First-principles data

Crystal, Space group, System, Method, Remark, Average linear CTE at 300 K [ppm/K], Grüneisen coefficient at a temperature of 300 K, Isobaric heat capacity Cp at T = 300 K [J/(mol K)], Entropy S at T = 298.15 K [J/(mol K)], expt.
body-centered cubic elemental lithium (Li), -, P = 1 GPa, PBE, -, 30.26, 0.790, 23.14, 26.64, "Li (Im-3m) at ambient pressure: linear thermal expansion coefficient = 46 10⁻⁶/K (293 K, recommended value), Grüneisen parameter = 0.9 (298 K), heat capacity = 24.8 J/(mol K) (298.15 K, evaluated compilation), standard entropy = 29.09 J/(mol K) (298 K)"
NaCl-type barium monosulfide (BaS), -, -, PET-OMAD-S (machine-learned potential), -, 12.98, 1.371, 48.92, 80.72, "linear thermal expansion coefficient = 12 10⁻⁶/K (cubic, 298 to 1273 K), heat capacity = 50 J/(mol K) (cubic), standard entropy = 18.7 cal/(mol K) (298.15 K, low-temperature calorimetry)"
tetragonal BeZnSe2, P-4m2, -, PET-OMAD-S (machine-learned potential), -, 7.239, 0.802, 88.04, 115.20, -
cubic YHg, Pm-3m, -, PET-OMAD-S (machine-learned potential), -, 16.45, 1.998, 50.54, 100.10, -
orthorhombic ZrTi3O8, C222, -, PBEsol, -, 5.293, 1.118, 227.2, 218.9, -
zinc-blende gallium mononitride (GaN), F-43m, -, PBEsol, -, 3.884, 0.846, 35.60, 32.80, "GaN (2H, P63mc): linear thermal expansion coefficient = 5.6 10⁻⁶/K; GaN (P63mc): heat capacity = 35.4 J/(mol K) (single crystal, 298 K, DSC), standard entropy = 36.5 J/(mol K) (powder, 298 K, heat-capacity calorimetry)"
NaCl-type calcium monotelluride (CaTe), -, -, PET-OMAD-S (machine-learned potential), -, 13.77, 1.313, 49.00, 80.66, "standard entropy = 80.8 J/(mol K) (B1, 298.15 K)"
zinc-blende beryllium selenide (BeSe), F-43m, -, PET-OMAD-S (machine-learned potential), -, 7.080, 0.831, 39.68, 43.84, -
bcc elemental rubidium (Rb), -, -, LDA, doubtful, 64.45, 1.284, 27.40, 73.02, "linear thermal expansion coefficient = 90 10⁻⁶/K (body-centered cubic), Grüneisen parameter = 1.48 (298 K, from expansion, compressibility and heat capacity), heat capacity = 31.1 J/(mol K) (298 K), standard entropy = 76.78 J/(mol K) (298.15 K)"
tetragonal MgCdO2, P4/mmm, -, PET-OMAD-S (machine-learned potential), -, 16.00, 2.309, 88.64, 98.48, -
gallium monophosphide (GaP), -, -, PET-OMAD-S (machine-learned potential), -, 4.822, 0.627, 44.02, 54.14, "linear thermal expansion coefficient = 5.3 10⁻⁶/K (zincblende, 300 K), Grüneisen parameter = 0.76 (high-temperature value, thermal expansion), heat capacity = 43.903 J/(mol K) (zincblende, 300 K), standard entropy = 12.9 cal/(mol K) (sphalerite, 298 K, from cell with black phosphorus, emf)"
AlB2-type scandium diboride (ScB2), -, -, PBEsol, -, 5.596, 1.228, 48.81, 32.91, "linear thermal expansion coefficient = 7.1 10⁻⁶/K (293 to 873 K, average over directions)"
tetragonal Cd2TeS, P-4m2, -, PET-OMAD-S (machine-learned potential), -, 4.739, 0.509, 95.60, 169.36, -
villiaumite (sodium fluoride) (NaF), -, -, LDA, -, 26.31, 1.527, 45.98, 47.54, "linear thermal expansion coefficient = 32.5 10⁻⁶/K (NaCl structure, 300 K, X-ray), Grüneisen parameter = 1.51 (NaCl structure, from thermal data), heat capacity = 46.8 J/(mol K) (298 K), standard entropy = 51.16 J/(mol K) (single crystal, 298.15 K)"
rock-salt strontium monoxide (SrO), -, -, PET-OMAD-S (machine-learned potential), -, 12.85, 1.526, 45.98, 56.44, "linear thermal expansion coefficient = 13.9 10⁻⁶/K (293 to 1473 K), Grüneisen parameter = 1.74, heat capacity = 44.56 J/(mol K) (298 K), standard entropy = 55.52 J/(mol K) (298 K)"
copper (Cu), -, P = 4.5 GPa, PBEsol, -, 12.26, 1.954, 23.99, 30.24, "Cu (Fm-3m) at ambient pressure: heat capacity = 5.8 cal/(mol K) (293 K, Cp), standard entropy = 33.2 J/(mol K) (298 K); Cu (cubic, Fm-3m) at ambient pressure: linear thermal expansion coefficient = 16 10⁻⁶/K (single crystal, 298 K); Cu (fcc, Fm-3m) at ambient pressure: Grüneisen parameter = 1.96"
cubic yttrium(III) phosphide (YP), Fm-3m, -, PET-OMAD-S (machine-learned potential), -, 10.52, 1.689, 46.42, 56.42, -
cubic Zn4Se3O, P-43m, -, PET-OMAD-S (machine-learned potential), -, 6.931, 0.810, 185.52, 265.60, -
CsCl-type LuHg, Pm-3m, -, PET-OMAD-S (machine-learned potential), -, 17.17, 2.192, 51.06, 107.60, -
La4AsP3, Pm-3m, -, PET-OMAD-S (machine-learned potential), -, 13.24, 1.755, 196.80, 323.52, -
CdO, Fm-3m, at 8 GPa, PET-OMAD-S (machine-learned potential), -, 9.091, 1.662, 44.40, 54.00, "CdO (Fm-3m) at ambient pressure: linear thermal expansion coefficient = 13.2 10⁻⁶/K (293 K), heat capacity = 43.4 J/(mol K) (298.15 K, evaluated compilation); CdO (monteponite, Fm-3m) at ambient pressure: standard entropy = 54.8 J/(mol K) (298.15 K)"
rock-salt NaCl, Fm-3m, -, PBEsol, -, 37.75, 1.633, 50.48, 71.80, "linear thermal expansion coefficient = 40.4 10⁻⁶/K (293 K), Grüneisen parameter = 1.63 (derived from expansion, compressibility and heat capacity), heat capacity = 49.8 J/(mol K) (rock salt, 273 K), standard entropy = 72.38 J/(mol K) (298 K)"
fcc Ca, Fm-3m, -, PBEsol, -, 20.24, 1.066, 25.61, 42.18, "linear thermal expansion coefficient = 22.3 10⁻⁶/K (298 K, CRC Handbook value), Grüneisen parameter = 1.1, heat capacity = 25.31 J/(mol K) (α, 298.15 K), standard entropy = 41.66 J/(mol K) (298 K)"
B1 lithium chloride (LiCl), -, P = 7.5 GPa, PET-OMAD-S (machine-learned potential), -, 14.96, 1.154, 44.42, 47.88, "LiCl (Fm-3m) at ambient pressure: linear thermal expansion coefficient = 43.8 10⁻⁶/K (293 K), heat capacity = 48.03 J/(mol K) (298.15 K), standard entropy = 59.3 J/(mol K) (298.15 K, evaluated compilation); LiCl (NaCl structure, Fm-3m) at ambient pressure: Grüneisen parameter = 1.69 (298 K, thermal expansion data)"